First-principles data

At the DFT (r2SCAN) level, Sc5CoAl4 in P4/mmm, tetragonal shows a magnetic moment of 0.06 μ_B/atom.

According to HSE06 + SOC, conduction-band electrons in TeS2O8 in C2/m, monoclinic has a Seebeck coefficient S at T = 900 K and doping concentration 1e+18 cm⁻³ of -662 uV/K, a Seebeck coefficient S at T = 900 K and doping concentration 1e+19 cm⁻³ of -464 uV/K, a Seebeck coefficient S at T = 900 K and doping concentration 1e+20 cm⁻³ of -271 uV/K and a Seebeck coefficient S at T = 900 K and doping concentration 1e+21 cm⁻³ of -107 uV/K.

According to DFT (r2SCAN), BaNi2SbAs in P4/nmm, tetragonal has a number of 5p electrons per antimony atom in filled states of 4.1, a barycentre of the filled part of the Sb 5p band referenced to the Fermi energy of -3.11 eV, a number of 4s electrons per arsenic atom in filled states of 1.8, a barycentre of the filled part of the As 4s band referenced to the Fermi energy of -11.13 eV, a number of 4p electrons per arsenic atom in filled states of 3.9 and a barycentre of the filled part of the As 4p band referenced to the Fermi energy of -3.40 eV.

According to DFT (r2SCAN), YVFe11 in Imm2, orthorhombic has an E_f of -0.03 eV atom⁻¹.

At the dielectric-dependent PBE0 level, the HfN0.52O1.22/MoS2 monolayer interface (remark: a learned potential made the glass; this method failed its lab check) shows a calculated insulator bandgap Eg of 4.308 eV.

At the DFT (r2SCAN) level, La5RhGe2 in Pbam, orthorhombic shows a saturation magnetisation μ_0M_s of 0.039 T and a Fermi-level spin polarization of -7 %.

At the DFT (r2SCAN) level, Ti4Pd2Pt3 in C2/m, monoclinic shows an average volume of titanium atoms by Bader partitioning of 9.9 Å3, an average volume of palladium atoms by Bader partitioning of 17.8 Å3 and an average volume of platinum atoms by Bader partitioning of 21.3 Å3.

According to DFT (r2SCAN), ZrO2 in P4/n, tetragonal has an average volume of zirconium atoms by Bader partitioning of 9.8 Å3 and an average volume of oxygen atoms by Bader partitioning of 11.5 Å3.

At the r2SCAN with HSE06 band edges level, the point defect V_O in monoclinic AlNbO4 (on the 4i (0.14, 0, 0.03) site) shows a (1+/2+) level relative to the valence band maximum of 3.87 eV, a (0/1+) level relative to the valence band maximum of 4.21 eV and a (1-/0) level relative to the valence band maximum of 4.59 eV.

At the r2SCAN+U level, Mn 2p3/2 in BaMn2(P2O7)2 in P-1, triclinic shows a BE relative to the VBM of 642.15 eV.

At the hybrid DFT (HSE06) level, FeCr2V3(PO4)6 in P1, triclinic shows a magnitude of the largest Fe magnetic moment within atomic spheres of 4.01 Bohr magnetons, a magnitude of the largest Cr magnetic moment within atomic spheres of 2.53 Bohr magnetons and a magnitude of the largest V magnetic moment within atomic spheres of 1.49 Bohr magnetons.

At the DFT (r2SCAN) level, CoNi2OsRh2Pt3 in I4mm, tetragonal shows a B0 of 256 GPa.

According to DFT (r2SCAN), Ca2Ir3AgGe4 in P-4m2, tetragonal has an Im ε_inter at ħω = 0.5 eV of 79, an Im ε_inter at ħω = 0.75 eV of 58, an Im ε_inter at ħω = 1 eV of 43, an Im ε_inter at ħω = 1.25 eV of 38, an Im ε_inter at ħω = 1.5 eV of 25 and an Im ε_inter at ħω = 2 eV of 9.2.

According to BEEF-vdW, Zr2TiN in P63/mmc has a D(E) averaged from about 0.2 eV below to about 0.2 eV above EF of 0.956 states/eV per atom.

According to DFT (r2SCAN), Ni9Cu2Ga in P4/mmm, tetragonal has a saturation magnetisation μ_0M_s of 0.41 T and a Fermi-level spin polarization of -47 %.

At the r2SCAN+rVV10 with HSE06 band edges level, the point defect P_S in Ba2TiS4 in Pnma, orthorhombic (Wyckoff 4c, x = 0.19, y = 0.25, z = 0.4) shows a number of unpaired electrons (q = +3) of 0.00, a number of unpaired electrons (q = +2) of 1, a number of unpaired electrons (q = +1) of 0.00 and a number of unpaired electrons (q = -1) of 0.00.

According to r2SCAN + SOC, MnNi15Zn4 in P4/mmm has a spin contribution to the magnetization of 0.56 T.

According to r2SCAN with HSE06 band edges, the point defect F_O in Ba2(BO3)Br in P-3m1, trigonal (remark: further charges may be stable) has a ZPL position for hole capture by a center of charge 0 of 3.79 eV, a reorganisation energy λ for hole capture by a centre of charge 0 of 2.83 eV, a mean phonon energy of the q → q + 1 hole-capture transition with q = 0 of 73 meV, a lower bound to the Huang-Rhys S factor for hole capture at a centre in charge state 0 of 38.9 and a classical barrier height Eb for nonradiative h⁺ capture at q = 0 of 0.08 eV.

At the r2SCAN0 level, Ba3SrO4 in Pm-3m, cubic shows a calculated energy gap of 4.39 eV.

At the r2SCAN+rVV10 level, Re2OBr8 in P-1 shows a magnitude of the spin contribution to the rhenium magnetic moment in the presence of SOC of 0.56 Bohr magnetons.

According to DFT (r2SCAN), La4CoSnSb in Cmcm, orthorhombic has a free-carrier plasma energy without interband screening of 2.32 eV, a minimum unscreened plasma energy over polarizations of 1.60 eV, a ħω of the lowest plasmon of 11.04 eV, a solar absorptance of an opaque sample of 53 %, a T_lum (film thickness 10 nm) of 30 % and a width of the hyperbolic frequency range of 0.00 eV.

According to r2SCAN + SOC, conduction-band electrons in SrSn(PO4)2 in C2/c, monoclinic has a Seebeck coefficient S at T = 600 K and doping concentration 1e+18 cm⁻³ of -533 uV/K, a Seebeck coefficient S at T = 600 K and doping concentration 1e+19 cm⁻³ of -337 uV/K, a Seebeck coefficient S at T = 600 K and doping concentration 1e+20 cm⁻³ of -156 uV/K and a Seebeck coefficient S at T = 600 K and doping concentration 1e+21 cm⁻³ of -46 uV/K.

At the r2SCAN and r2SCAN+rVV10 level, InAlSb2 in I-42d, tetragonal (remark: signs depend on the cell's orientation) shows an EO coefficient r63 of -3.54 pm/V and an EO coefficient r41 of -3.30 pm/V.

At the DFT (r2SCAN) level, Pd4V3Mo4N5 in P-6m2, hexagonal shows an E_f of -0.67 eV atom⁻¹.

At the DFT (r2SCAN) level, Zr3Ti in Imm2, orthorhombic shows a σ_abs/V for a small spherical nanoparticle in water at λ = 400–700 nm of 12 μm²/μm³ and a σ_abs/V for a small spherical nanoparticle in water at λ = 700–1350 nm of 3.6 μm²/μm³.

According to r2SCAN+rVV10, elpasolite Cs2LiGdBr6 has an E_f of -2.08 eV atom⁻¹.

In the lab, NdGa (Cmcm) shows a volume of 26.04 Å³/atom (diffraction). At the DFT-PBEsol level, CrB-type NdGa shows a volume per atom of 25.2 A^3/atom.

According to DFT (r2SCAN), Mg3Rh2Ag in Cmmm, orthorhombic has a calculated energy gap of 0.00 eV.

According to DFT (r2SCAN), the (100) Mg3GeN surface in Pm-3m, cubic (top layer Mg2N, then MgGe) has an electron work function of 3.43 eV.

At the DFT (r2SCAN) level, Zr2VB4 in Immm, orthorhombic shows a lowest optical phonon frequency at Γ (imaginary shown as negative) of 177.4 1/cm.

According to DFT (r2SCAN), SrCuAu2 in R-3m has an Im ε_inter at ħω = 0.5 eV of 18, an Im ε_inter at ħω = 0.75 eV of 44, an Im ε_inter at ħω = 1 eV of 39, an Im ε_inter at ħω = 1.25 eV of 27, an Im ε_inter at ħω = 1.5 eV of 22 and an Im ε_inter at ħω = 2 eV of 8.3.

At the DFT (r2SCAN) level, CuInSiS4 in I-4, tetragonal (biaxial ε∥ = +0.5%, (001) plane) shows a lowest optical phonon frequency at Γ (imaginary shown as negative) of 84.21 1/cm, a direction-averaged optical dielectric constant of 6.224 and a long-wavelength refractive index n∞ averaged over polarisation directions of 2.495.